Computed values

Ba8 Ga1 Zn2 (space group No. 12); r²SCAN; energy above the convex hull 46 meV atom⁻¹; crystal binding energy relative to isolated atoms 2.13 eV/atom; density of states at the Fermi level 0.94 per eV per atom; γ$_{bare}$ 24.3 mJ/(mol K²); crystal density 4.39 g/cm³
HgMnSbI6 (space group P312); r2SCAN+U+rVV10; energy above the convex hull 102 meV atom⁻¹; density of states at the Fermi level 0.27 per eV per atom; γ$_{bare}$ 5.67 mJ/(mol K²); crystal density 5.50 g/cm³; formation energy with SOC -0.391 eV/atom
Bi1 Ni7 S16 (space group No. 148); r2SCAN, harmonic, at constant volume; harmonic heat capacity at 298 K by r2SCAN 535 J/(mol K)
Mo5 Nb1 V6 (space group No. 65); r²SCAN; energy above the convex hull 28 meV atom⁻¹; crystal binding energy relative to isolated atoms 5.31 eV/atom; density of states at the Fermi level 0.87 per eV per atom; γ$_{bare}$ 24.6 mJ/(mol K²); crystal density 8.39 g/cm³
Mg2In3Ga4 (space group C2/c); r²SCAN; energy above the convex hull 115 meV atom⁻¹; crystal binding energy relative to isolated atoms 2.43 eV/atom; density of states at the Fermi level 0.37 per eV per atom; γ$_{bare}$ 7.92 mJ/(mol K²); crystal density 5.79 g/cm³
Cu1 Ni5 (space group No. 123), (110) facet, 3.5 Å thick film; PBEsol+DMFT; electronic specific heat coefficient C$_{el}$/T 167.70 mJ/(mol K²)
ReTiS4 (space group R3m); PBEsol+DMFT; electronic specific heat coefficient C$_{el}$/T 12.780 mJ/(mol K²)
Gd3Co2Ge4 (space group C2/m); r2SCAN+DMFT at 600 K with a fixed double counting; magnetic-ion contribution to the states at the poorer edge of the DMFT gap (0 if there is no gap or a wide band sets it) 0.00 %; electronic heat capacity coefficient by DMFT 16.2 mJ/(mol K²)
YMn6Ga2Sn4 (space group P6/mmm); r²SCAN; energy above the convex hull 16 meV atom⁻¹; crystal binding energy relative to isolated atoms 3.49 eV/atom; density of states at the Fermi level 0.41 per eV per atom; γ$_{bare}$ 12.7 mJ/(mol K²); crystal density 7.11 g/cm³; formation energy with SOC -0.237 eV/atom
Co1 Ti4 Zn3 (space group No. 123); PBEsol+DMFT; electronic specific heat coefficient C$_{el}$/T 15.488 mJ/(mol K²)
Hf1 Na3 Ni2 O6 (space group No. 12); r2SCAN+U; energy above the convex hull 47 meV atom⁻¹; density of states at the Fermi level 0.17 per eV per atom; γ$_{bare}$ 4.9 mJ/(mol K²); crystal density 5.88 g/cm³; formation energy with SOC -2.072 eV/atom
Hf1 Pd6 Sn1 (space group No. 225); PET-OMAD-S (machine-learned potential); directionally averaged linear coefficient of thermal expansion (CTE) at 300 K 17.93 ppm/°C; Grüneisen constant γ at 300 K 3.476; C$_p$(300 K) 203.20 J/(mol K); entropy (298.15 K) 300.96 J/(mol K)
W$_{0.54}$Pt$_{0.24}$Co$_{0.17}$B$_{0.05}$ glass; r²SCAN (remark: a learned potential made the glass; some cells are partly ordered); vibrational entropy at 300 K 4.41 k_B per atom; energy of zero-point motion 29.8 meV atom⁻¹
Y3ZrIr8 (space group R3m); r²SCAN; energy above the convex hull 38 meV atom⁻¹; crystal binding energy relative to isolated atoms 7.09 eV/atom; density of states at the Fermi level 0.47 per eV per atom; γ$_{bare}$ 13.3 mJ/(mol K²); crystal density 14.93 g/cm³; formation energy with SOC -0.842 eV/atom
ordered PtGe$_{0.5}$Si$_{0.5}$ (space group No. 11); r²SCAN; energy above the convex hull 9 meV atom⁻¹; crystal binding energy relative to isolated atoms 5.56 eV/atom; density of states at the Fermi level 0.23 per eV per atom; γ$_{bare}$ 1.08 mJ/(mol K²); crystal density 12.92 g/cm³; formation energy with SOC -0.555 eV/atom
MgSO4 (space group Cmcm); LDA; lowest zone-center optical phonon frequency (negative if imaginary) 152.7 cm^-1; directionally averaged linear coefficient of thermal expansion (CTE) at 300 K 10.97 ppm/°C; Grüneisen constant γ at 300 K 1.027; C$_p$(300 K) 95.58 J/(mol K); entropy (298.15 K) 85.50 J/(mol K); vs experiment: linear thermal expansion coefficient = 12.5 10⁻⁶/K (300 K, neutron powder diffraction); MgSO4 (orthorhombic): standard entropy = 91.6 J/(mol K) (298 K); MgSO4 (phase not stated): heat capacity = 96.5 J/(mol K) (298 K)
Ga1 N3 Ti4 (space group No. 194); r²SCAN; C$_V$,m at 50 K 13.6 J/(mol K); C$_V$,m at 100 K 52.8 J/(mol K); C$_V$,m at 200 K 116.8 J/(mol K); C$_V$,m at 298 K 151.2 J/(mol K); C$_V$,m at 600 K 184.8 J/(mol K); C$_V$,m at 1000 K 194.4 J/(mol K)
Cs4 Ga2 Se5 (space group No. 2); r2SCAN+rVV10; C$_V$,m at 50 K 154 J/(mol K); C$_V$,m at 100 K 219 J/(mol K); C$_V$,m at 200 K 256 J/(mol K); C$_V$,m at 298 K 266 J/(mol K); C$_V$,m at 600 K 272 J/(mol K); C$_V$,m at 1000 K 274 J/(mol K)
Ho5 Ir2 O12 (space group No. 12); r²SCAN; energy above the convex hull 13 meV atom⁻¹; density of states at the Fermi level 0.24 per eV per atom; γ$_{bare}$ 10.8 mJ/(mol K²); crystal density 9.43 g/cm³; total magnetic moment μ$_{tot}$ excluding 4f electrons 3 μB per formula unit; formation energy with SOC -2.923 eV/atom
L12 Ni$_3$Ge, double counting: fixed, bands: r2scan, kelvin: 600; r2SCAN+DMFT at 600 K with a fixed double counting; magnetic-ion contribution to the states at the poorer edge of the DMFT gap (0 if there is no gap or a wide band sets it) 0.00 %; electronic heat capacity coefficient by DMFT 7.76 mJ/(mol K²)
Al4 Au2 Ba1 (space group No. 62); r²SCAN; energy above the convex hull 0.0 meV atom⁻¹; crystal binding energy relative to isolated atoms 3.87 eV/atom; density of states at the Fermi level 0.30 per eV per atom; γ$_{bare}$ 4.90 mJ/(mol K²); crystal density 7.25 g/cm³; formation energy with SOC -0.582 eV/atom
Au4 Bi10 Pd1 (space group No. 166); r2SCAN+rVV10; energy above the convex hull 26 meV atom⁻¹; crystal binding energy relative to isolated atoms 3.04 eV/atom; density of states at the Fermi level 0.27 per eV per atom; γ$_{bare}$ 9.4 mJ/(mol K²); crystal density 11.85 g/cm³; formation energy with SOC 0.033 eV/atom
Sn$_{0.71}$Zr$_{0.29}$O$_2$ glass; r2SCAN+rVV10 (remark: a learned potential made the glass); vibrational entropy at 300 K 2.31 k_B per atom; energy of zero-point motion 68.9 meV atom⁻¹
B2 Mg1 Ni3 (space group No. 181); r²SCAN; C$_p$(300 K) 122.4 J/(mol K); gravimetric heat capacity (T = 300 K) 0.552 J g⁻¹ K⁻¹; electronic contribution to the heat capacity 1.2 J/(mol K)